NaNCO (#160) | GW (G0W0@PBE) | computed band gap: 7.7 eV
Si3B2C4S (I-4m2) | HSE06 hybrid DFT | computed band gap: 2.0 eV
Nb3Ga (Pm-3n), on the lattice of Mo3Ga | r2SCAN+SOC | computed band gap: 0.0 eV [expt.: unstrained Nb3Ga (Pm-3n): band gap 0 eV (a metal, no gap)]
TiFe (#65) | r2SCAN meta-GGA | computed band gap: 0.0 eV [expt.: TiFe (CsCl type, Pm-3m): band gap 0 eV (a metal, no gap)]
NaSrBi (P63/mmc) | r2SCAN meta-GGA | computed band gap: 0.0 eV
W3Se4Br4 (P3m1) | r2SCAN+rVV10 | computed band gap: 1.0 eV
Cd2SSe (P3m1) | GW (G0W0@LDA) | computed band gap: 1.2 eV
Al2AsP (P-4m2), 3 + 3 superlattice | r2SCANh | computed band gap: 2.2 eV
InGaPAs (#25) | MS2 | computed band gap: 0.5 eV
NdRhIn2 (Cmcm) | r2SCAN meta-GGA (remark: 4f levels left out) | computed band gap: 0.0 eV
cubic Cs2ZrI6 | DD-r2SCANH with spin-orbit coupling | computed band gap: 3.3 eV
fluorite CaF2, at 8 GPa | HSE06 hybrid DFT | computed band gap: 10.0 eV [expt.: CaF2 (Fm-3m) at ambient pressure: band gap 12.0 eV]